Task: estimate the r2SCAN+rVV10 result for tetragonal Ba₂CuAu₃Sb₄ (barium copper gold antimonide) (space group P4̄m2, No. 115).
Answer: field gradient Vzz (Ba) 2.28 ×10²¹ V/m², field gradient's asymmetry (Ba) 0.29, quadrupole coupling size (Ba) 13.0 MHz, highest NQR line (Ba) 6.60 MHz, field gradient Vzz (Cu) -0.70 ×10²¹ V/m² and field gradient's asymmetry (Cu) 0.00

Q: What does HSE06 give for tetragonal ordered Ba₂As₀.₅P₀.₅ (space group P4/mmm, No. 123)?
A: The lowest optical phonon at the zone centre (negative if imaginary) is 35.83 cm⁻¹.

Q: What does HSE06 give for trigonal ordered Mg₀.₅Zn₀.₅O (space group P3m1, No. 156)?
A: The calculated band gap is 3.5 eV.
Experimentally, Mg0.5Zn0.5O (alloy, P63mc) has a band gap of 4.5 eV (film).

Q: What does r2SCAN with HSE06's shift give for Ti₂₅.₄Ta₆.₈O₆₇.₈ glass (remark: a learned potential made the glass)?
A: The calculated Tauc gap is 4.042 eV and the refractive index at 633 nm is 2.392.

Task: estimate the GW (G₀W₀@r2SCAN) result for monoclinic RbK₂NaBr₄ (rubidium potassium sodium bromide) (space group P2/m, No. 10).
Answer: calculated smallest direct gap 7.040 eV

Task: estimate the r2SCAN result for cubic intermetallic YMgRhAu (space group F4̄3m, No. 216).
Answer: interband ε2 (0.5 eV) 66, interband ε2 (0.75 eV) 22, interband ε2 (1 eV) 10, interband ε2 (1.25 eV) 8.2, interband ε2 (1.5 eV) 9.5 and interband ε2 (2 eV) 7.9

Task: estimate the r2SCAN and r2SCAN+rVV10 result for orthorhombic CaSrBa₂Sb₂O (space group Immm, No. 71).
Answer: electronic permittivity 7.83, ionic permittivity 13.7, refractive index 2.80, birefringence 0.274, reflectance below the gap 0.224 and electronic polarisability 36.4 Å³ per formula unit

Task: estimate the r2SCAN result for NbRuSi (space group P4/nmm).
Answer: resistivity times mean free path, ρλ (along c) 16.70 10⁻¹⁶ Ω m²